Pr's electron affinity is 0.11 eV.

What is the electron affinity of Ar? It is zero or negative, since the atom doesn't bind an extra electron.

The element Br has an electron affinity of 3.36 eV.

Rh's electron affinity is 1.14 eV.

What is the electron affinity of Li? It is 0.62 eV.

What is the electron affinity of Be? It is zero or negative, since the atom doesn't bind an extra electron.

Tables give the electron affinity of Y as 0.31 eV.

The electron affinity of Ti is 0.076 eV.

Th's electron affinity is 0.61 eV.

In the gas phase, O has an electron affinity of 1.46 eV as a free atom.